According to lab measurements, NdZnPO (trigonal rhombohedral bilayer triangular lattice, R-3m, hexagonal axes, 24 atoms per cell, hexagonal setting, X-ray diffraction) has a volume of the unit cell of 423.8 Å³.

According to lab measurements, YBa2Cu3O6 (tetragonal (123), P4/mmm, Z = 1, X-ray diffraction) has a volume of the unit cell of 176.4 Å³.